First-principles data

When Ti4NbSiSb2 (I4/mcm) is calculated with r2SCAN, the mean Bader basin volume (Ti) is 11.9 Å³, the mean Bader basin volume (Nb) is 17.7 Å³, the mean Bader basin volume (Si) is 20.5 Å³ and the mean Bader basin volume (Sb) is 27.1 Å³. We ran HSE06 on RbCuThSeS2 (Cmcm) and found that its net magnetic moment is 0.00 μB/atom. We ran r2SCAN on the Ca-Mg-Cu compound Ca3Mg2Cu4 (C2/m) and found that its elastic constant (C44) is 26.8 GPa, its elastic constant (C55) is 15.3 GPa, its elastic constant (C66) is 21.2 GPa, its elastic constant (C15) is -0.4 GPa, its elastic constant (C25) is 6.4 GPa and its elastic constant (C35) is -0.1 GPa. We ran r2SCAN on AmB4O7 (Pmn2_1) and found that its site moments (Am) is 6.38 μB. When rubidium gold chloride (Rb6Au5Cl) (C2/m) is calculated with r2SCAN, the electrons per atom (filled shells, Rb 4p) is 6.0, the band centre from the valence band top (filled shells, Rb 4p) is -10.00 eV, the electrons per atom (filled shells, Au 5d) is 10, the band centre from the valence band top (filled shells, Au 5d) is -1.18 eV, the electrons per atom (filled shells, Cl 3p) is 5.8 and the band centre from the valence band top (filled shells, Cl 3p) is -1.96 eV. When Cs2SrCoF6 (Fm-3m) is calculated with r2SCAN+U, the magnetisation is 0.20 T. We ran HSE06 on hafnium titanium nitride (HfTiN2) (I4_1/amd) and found that its density of states within about 0.2 eV of the Fermi level is 0.312 states/eV per atom. We ran r2SCAN on the La-Mg-Ru compound La2Mg2Ru (I4/mmm) and found that its reflectance (450 nm) is 58 %, its reflectance (550 nm) is 61 %, its reflectance (633 nm) is 61 % and its reflectance (650 nm) is 62 %. We ran LDA on the Mn-Pt-Pd-Sn compound MnPtPdSn (F-43m) (P = 4 GPa) and found that its net magnetic moment is 0.99 μB/atom. When potassium zirconium telluride (K2ZrTe3) (C2/m) is calculated with r2SCAN+rVV10, the density is 4.39 g/cm³, the energy above competing phases is -37 meV/atom and the cohesive energy is 3.76 eV/atom. We ran HSE06+D3 on PtO(NO3)2 (P2_1/c) and found that its theoretical band gap is 3.23 eV. We ran r2SCAN on Cs2RbPaO4 (P2/m) and found that its mean Bader charge (Cs) is 0.81 e, its mean Bader charge (Rb) is 0.82 e, its mean Bader charge (Pa) is 2.84 e and its mean Bader charge (O) is -1.32 e. We ran r2SCAN on Li2Zn2InGaP4 (Pmm2) and found that its shear modulus is 50 GPa and its Young's modulus is 122 GPa. Experiment gives YS (Fm-3m) a = 5.466 Å. We ran RPBE on rock-salt YS and found that its lattice constant a is 5.575 Å. When the Cr-Fe-Al compound CrFe5Al6 (Cmmm) is calculated with r2SCAN, the mean Bader basin volume (Cr) is 14.3 Å³, the mean Bader basin volume (Fe) is 16.4 Å³ and the mean Bader basin volume (Al) is 10.0 Å³. We ran r2SCAN+rVV10 on BaSr3Cu2 (C2/m) and found that its log moment slope with log volume is -0.38 and its hydrostatic bulk modulus is 14.5 GPa.